First-principles data

Crystal & Space group & Case & Method & Cell length a [Å] & Unit-cell edge length b [Å] & Lattice parameter c [Å] & Theoretical density [g/cc] & Mean distance to the closest neighbouring atom [Å] & Shortest center-to-vertex distance in the O coordination polyhedron [Å] & experimental value \\
\hline
C10H10O2S2 & C2/c & -1.5% biaxial strain parallel to (010) & HSE06+D3 & 21.97 & 5.394 & 9.005 & 1.507 & 1.180 & 1.351 & C10H10O2S2 (C2/c): a = 22.175, b = 5.392, c = 9.083 Å (single crystal, 153 K, single-crystal X-ray diffraction, on the paper's own axes) \\